r²SCAN+rVV10 run on CaKH3 (space group Pnma) finished: cell volume per atom = 17.3 Å³ per atom
LDA run on ordered Sc0.5In0.5N (space group P-4m2) finished: average electron effective mass = 0.28 m₀
PBEsol run on alpha-hafnium metal, at 1.5 GPa finished: C13 = 78.23 GPa, C33 = 213.5 GPa, C44 = 51.20 GPa, polycrystalline Poisson's ratio ν (Hill average) = 0.297, aggregate compressional wave velocity V_P = 3.743 km s⁻¹, transverse acoustic velocity v_T in polycrystalline form = 2.013 km s⁻¹; vs measured: Hf (P63/mmc) at ambient pressure: C13 = 66 GPa (experimental value quoted from Landolt-Börnstein), C33 = 204.4 GPa (single crystal), Poisson's ratio = 0.3 (polycrystal, 97% Hf, 2.8% Zr), longitudinal speed of sound = 3840 m/s (polycrystal); Hf (hcp, P63/mmc) at ambient pressure: transverse speed of sound = 2000 m/s; Hf (hexagonal, P63/mmc) at ambient pressure: C44 = 55.7 GPa (single crystal, 293 K)
MS2 run on Nowotny–Juza MgLiAs, at 20 GPa finished: average electron effective mass = 0.28 m₀
r²SCAN+rVV10 run on Cu3AgS5 (space group R3m) finished: cell volume per atom = 17.9 Å³ per atom
r2SCAN run on Ti3GeC2 (space group P63/mmc) finished: cell volume per atom = 12.3 Å³ per atom
r2SCAN run on rock-salt TaC (space group Fm-3m), +1% biaxial strain in the (001) plane, other dimensions held finished: electron-phonon resistivity at 300 K = 23.2 micro-ohm cm; vs measured: unstrained TaC (NaCl type, Fm-3m): resistivity = 30 μΩ cm
optB86b-vdW run on BiSCl (space group Pnma) finished: mass density = 5.72 g/cm³, decomposition energy (negative if stable) = 19 meV atom⁻¹; vs measured: density = 6.04 g/cm³ (298 K, X-ray)
r2SCAN run on CrLiNaO4 (space group Cmcm) finished: mass density = 2.80 g/cm³, decomposition energy (negative if stable) = 11 meV atom⁻¹, cohesive energy (E_coh) = 4.59 eV per atom
PBEsol with the coupling to phonons run on MgSr7 (space group P4/mmm) finished: electronic specific heat coefficient γ = 31.17 mJ/(mol K²)
r²SCAN+rVV10 run on TiLaN2 (space group R-3m) finished: mass density = 6.94 g/cm³, decomposition energy (negative if stable) = 175 meV atom⁻¹, cohesive energy (E_coh) = 6.31 eV per atom, DOS(E_F) = 0.30 per eV per atom
r²SCAN+rVV10 run on ZnEuSbF (space group P4/nmm) finished: mass density = 7.15 g/cm³, decomposition energy (negative if stable) = -6 meV atom⁻¹, cohesive energy (E_coh) = 3.88 eV per atom
HSE06@PBE run on alpha-beryllium dibromide finished: computed VBM–CBM gap = 6.53 eV
PET-OMAD-S (machine-learned potential) run on antifluorite dirubidium sulfide (space group Fm-3m) finished: bulk modulus = 19 GPa
PBEsol run on ordered AlAs0.5P0.5 (space group P3m1) (remark: doubtful) finished: linear thermal expansion coefficient perpendicular to the c axis at 300 K = 3.165 ppm/°C, linear thermal expansion coefficient parallel to the c axis at 300 K = 2.840 ppm/°C
PBEsol run on Ga3AlPAs2Sb (space group P1), neutral native P interstitial (P(i)), 32-atom cell finished: largest displacement of a host atom = 0.676 Å